DFT results

r²SCAN+rVV10 run on C₁₄H₉CuNO₅ (100) (P2₁), outermost layer H (out of C₃H₃), subsurface H (out of CH), 2 C (out of C₃H₂), H, CH₂ (out of C₃H₂), N, C, C (out of CH), C₃H₂ (out of C₃H₃) and C, from the bulk band edges finished: surface ionization energy = 4.38 eV
HSE06 hybrid DFT run on Ba₂ZnO₂F₂ (110) (I4/mmm), outermost layer a half-occupied layer of O, subsurface Ba₂ZnF₂, from the bulk band edges finished: surface ionization energy = 4.61 eV
r²SCAN+rVV10 run on CuHg₂AlTe₄ (100) (Pmn2₁), outermost layer CuAlTe₂, subsurface Hg₂Te₂, from the bulk band edges finished: surface ionization energy = 4.87 eV
r2SCAN meta-GGA run on BaSr₂O₃ (010) (Fddd) finished: surface ionization energy = 3.55 eV
SOGGA run on Sb2Se3 (P21/m), (010) surface, 4.0 Å film finished: surface ionization energy = 5.26 eV [experimental value: Sb2Se3 (orthorhombic, Pbnm setting, Pnma): surface ionisation energy = 5.13 eV ((100) face, XPS valence band edge and secondary electron cut-off)]
r²SCAN+rVV10 run on (SF₃)(BF₄) (I23), (110) surface finished: surface ionization energy = 9.36 eV
r²SCAN+rVV10 run on MoZnInF₆ (112̄0) (P312), 5.5 Å thick finished: surface ionization energy = 5.06 eV
r²SCAN+rVV10 run on InTe3 (P-3m1), (0001) surface finished: surface ionization energy = 4.67 eV
DFT (PBEsol) run on KAgF₆ (112̄0) (R3̄m), 3.8 Å thick finished: surface ionization energy = 9.36 eV
DFT-LDA run on 15R-ZnS (112̄0), 5.7 Å thick finished: surface ionization energy = 6.21 eV [experimental value: ZnS (phase not stated): surface ionisation energy = 7.5 eV]
HSE06 hybrid DFT run on Ag₃VSe₂S₂ (110) (Cmm2), outermost layer a half-occupied layer of Ag, subsurface Se, from the bulk band edges finished: surface ionization energy = 4.61 eV
r2SCAN meta-GGA run on CaAgF₄ (110) (I4₁/a), 8.1 Å thick finished: surface ionization energy = 7.74 eV
HSE06 hybrid DFT run on Sr₈RhSi₂O₁₄ (001) (C2), outermost layer SrO, subsurface O, from the bulk band edges finished: surface ionization energy = 4.39 eV
HSE06 hybrid DFT run on CdZn4Se5 (I-4m2), (001) surface, ending in half a plane of Cd over Se, from the bulk band edges finished: surface ionization energy = 5.56 eV
HSE06 hybrid DFT run on Ba₂FeSbS₅ (011) (Pnma), outermost layer BaS, subsurface SbS₂, from the bulk band edges finished: surface ionization energy = 5.02 eV
HSE06 hybrid DFT run on gamma-Mg₂GeO₄ (100), outermost layer a half-occupied layer of Mg₂O₄, subsurface Ge, from the bulk band edges finished: surface ionization energy = 10.02 eV